Calculated properties

Compound	Symmetry	Functional	Result	measured
Li2B10H10	P6422	r²SCAN	ordinary index of refraction no (E ⊥ c) 1.666; n (E ∥ c) 1.693	-
orthorhombic silver gallium disulfide	-	r²SCAN	index of refraction for a-polarized light 2.452; n (E ∥ b) 2.473; n (E ∥ c) 2.505	AgGaS2 (I-42d): refractive index = 2.5748 (at 600 nm, in the basal plane, prism), refractive index = 2.4021 (at 1045 nm, along c)
Ca2ZrF8	No. 121	r²SCAN	ordinary index of refraction no (E ⊥ c) 1.505; n (E ∥ c) 1.516	-
Ba5As2O2	No. 46	r2SCAN and r2SCAN+rVV10	index of refraction for a-polarized light 2.531; n (E ∥ b) 2.599; n (E ∥ c) 2.552	-
BaCaGa4O8	No. 44	r²SCAN	index of refraction for a-polarized light 1.797; n (E ∥ b) 1.839; n (E ∥ c) 1.828	-
AgAlSeS	I212121	r²SCAN	index of refraction for a-polarized light 2.387; n (E ∥ b) 2.423; n (E ∥ c) 2.344	-
zinc monosulfide	No. 156	r²SCAN	ordinary index of refraction no (E ⊥ c) 2.323; n (E ∥ c) 2.332	ZnS (P63mc): refractive index = 2.368 (single crystal, at 589 nm, in the basal plane, 298 K, uniaxial crystal); ZnS (hexagonal, P63mc): refractive index = 2.36 (at 633 nm, along c)
BaCu2SnSeS3	No. 1	r2SCAN and r2SCAN+rVV10	RI for light linearly polarised in the direction θ = 69° (from z), φ = −80° (from x) 2.338; RI for light linearly polarised in the direction θ = 64° (from z), φ = 180° (from x) 2.702; RI for light linearly polarised in the direction θ = 34° (from z), φ = 44° (from x) 2.890	-
NaH6TeO6F	R3	r²SCAN	ordinary index of refraction no (E ⊥ c) 1.587; n (E ∥ c) 1.614	-
CsIO3	Pmn21	r²SCAN	index of refraction for a-polarized light 1.823; n (E ∥ b) 1.789; n (E ∥ c) 1.746	-
ZrTiS6	No. 6	r2SCAN and r2SCAN+rVV10	refractive index for light polarized along z 2.432; index of refraction for a-polarized light 2.902; n (E ∥ b) 3.219	-
YScO2S	P4mm	r²SCAN	ordinary index of refraction no (E ⊥ c) 2.140; n (E ∥ c) 2.123	-
RbCd(CO3)F	No. 188	r²SCAN	ordinary index of refraction no (E ⊥ c) 1.639; n (E ∥ c) 1.516	-
dirubidium disulfide	No. 189	r2SCAN and r2SCAN+rVV10	ordinary index of refraction no (E ⊥ c) 1.667; n (E ∥ c) 1.836	-
SrCaMgAsP	Cmc21	r²SCAN	index of refraction for a-polarized light 2.712; n (E ∥ b) 2.686; n (E ∥ c) 2.728	-
In3AsP2	Cc	r²SCAN	RI for light linearly polarised in the direction θ = 73° (from z), φ = 0° (from x) 3.238; n (E ∥ b) 3.238; RI for light linearly polarised in the direction θ = 17° (from z), φ = 180° (from x) 3.239	-
AgZn2AlO4	No. 121	r²SCAN	ordinary index of refraction no (E ⊥ c) 2.054; n (E ∥ c) 2.015	-
Ag2MgTiSe4	No. 82	r2SCAN and r2SCAN+rVV10	ordinary index of refraction no (E ⊥ c) 2.754; n (E ∥ c) 2.664	-
brownmillerite C2A	-	r²SCAN	index of refraction for a-polarized light 1.797; n (E ∥ b) 1.792; n (E ∥ c) 1.786	-